Calculated properties

Task: estimate the r2SCAN+rVV10 result for TlVO3 [Cm, no. 8].
Answer: mean atomic volume 14.4 Å3/atom

Q: What does GFN1-xTB (tight binding) give for CuAu-ordered GaAlAs2 [P-4m2, no. 115] (-0.8% uniaxial strain along [001])?
A: The mean atomic volume is 22.7 Å3/atom.

Task: estimate the r2SCAN result for NaAsP2Se3S3 [R3, no. 146].
Answer: mean atomic volume 25.0 Å3/atom

Task: estimate the r2SCAN result for LuBiF6 [P-6, no. 174].
Answer: mean atomic volume 13.8 Å3/atom

Q: What does r2SCAN+D3 give for CuSc2S3Cl [R-3m, no. 166]?
A: The mean atomic volume is 20.4 Å3/atom.

Q: What does r2SCAN give for Pt2Al3Si [Pn-3m, no. 224]?
A: The mean atomic volume is 16.7 Å3/atom.

Q: What does r2SCAN give for CsRbBa2Br6 [Immm, no. 71]?
A: The mean atomic volume is 45.6 Å3/atom.

Task: estimate the PBE result for LiRhF6 [R-3, no. 148].
Answer: mean atomic volume 13.7 Å3/atom
Measurements on it find a volume of 12.33 Å³/atom (diffraction).

Q: What does PBEsol give for Zn3CdSe4 [P-43m, no. 215]?
A: The mean atomic volume is 23.8 Å3/atom.

Task: estimate the PBE result for Ta [Im-3m, no. 229].
Answer: mean atomic volume 18.2 Å3/atom
In experiments on it, the volume is 18.01 Å³/atom (diffraction).

Q: What does PBE give for TaAs [I4_1md, no. 109]?
A: The mean atomic volume is 17.6 Å3/atom.

Q: What does PBE give for SmScSb [I4/mmm, no. 139]?
A: The mean atomic volume is 26.8 Å3/atom.

Q: What does PBE give for CaAl2ThO6 [Pmn2_1, no. 31]?
A: The mean atomic volume is 10.8 Å3/atom.

Task: estimate the PBEsol result for YNi2B2C [I4/mmm, no. 139] (-2% biaxial strain in the (001) plane).
Answer: mean atomic volume 10.3 Å3/atom

Task: estimate the optB88-vdW result for In2NbS2 [R3m, no. 160].
Answer: mean atomic volume 22.7 Å3/atom

Task: estimate the PET-OMAD-S (machine-learned potential) result for Mg3PbSe4 [Pm-3m, no. 221].
Answer: mean atomic volume 22.8 Å3/atom

Q: What does PET-OMat-S (machine-learned potential) give for Cu3Au-type PtCu3 (+2.4% uniaxial strain along [001])?
A: The mean atomic volume is 12.9 Å3/atom.

Q: What does r2SCAN+U give for V5O8 [C2/m, no. 12]?
A: The mean atomic volume is 10.6 Å3/atom.

Q: What does GFN1-xTB (tight binding) give for Si7C4Ge3 [R3m, no. 160] (at 1 GPa)?
A: The mean atomic volume is 16.1 Å3/atom.

Q: What does r2SCAN give for cubic K3Bi [Fm-3m, no. 225] (at 0.5 GPa)?
A: The mean atomic volume is 38.5 Å3/atom.
Measurements on K3Bi (P63/mmc) at ambient pressure find a volume of 45.17 Å³/atom (diffraction).

Task: estimate the optB86b-vdW result for GeTe [Pmn2_1, no. 31].
Answer: mean atomic volume 27.2 Å3/atom
Measurements on GeTe (Fm-3m) find a volume of 27.16 Å³/atom (diffraction).

Q: What does r2SCAN+U give for CaCo4O5 [R-3m, no. 166]?
A: The mean atomic volume is 10.4 Å3/atom.

Task: estimate the r2SCAN result for LuMgAl [P-62m, no. 189] (no spin).
Answer: mean atomic volume 22.4 Å3/atom

Task: estimate the PET-MAD-S 1.6 (machine-learned potential) result for Pd2NI [P4_2, no. 77].
Answer: mean atomic volume 21.6 Å3/atom

Q: What does PET-OMat-S+D3(BJ) (machine-learned potential) give for Al2PAs [P3m1, no. 156] (+2.4% biaxial strain in the (11-20) plane)?
A: The mean atomic volume is 22.2 Å3/atom.

Q: What does PBE give for α-Ca (at 2 GPa)?
A: The mean atomic volume is 37.1 Å3/atom.
Measurements on Ca (Fm-3m) at ambient pressure find a volume of 43.34 Å³/atom (diffraction).

Q: What does PBE give for Ta2Nb2B3C [Cmcm, no. 63]?
A: The mean atomic volume is 11.5 Å3/atom.

Q: What does PET-OMAD-S (machine-learned potential) give for defect chalcopyrite CdGa2S4 [I-4, no. 82] (at 3 GPa)?
A: The mean atomic volume is 20.8 Å3/atom.
When CdGa2S4 (I-4) at ambient pressure is measured, the volume is 22.37 Å³/atom (diffraction).

Q: What does r2SCAN+rVV10 give for ZrSiS [P4/nmm, no. 129]?
A: The mean atomic volume is 17.0 Å3/atom.
Experimentally, it has a volume of 16.86 Å³/atom (diffraction).

Q: What does r2SCAN give for LiSrInAs2 [I-4m2, no. 119]?
A: The mean atomic volume is 23.8 Å3/atom.

Task: estimate the r2SCAN+U result for V2O3F4 [P1, no. 1].
Answer: mean atomic volume 15.0 Å3/atom

Task: estimate the r2SCAN result for Zr5GeSb3 [Cmcm].
Answer: mean atomic volume 21.5 Å3/atom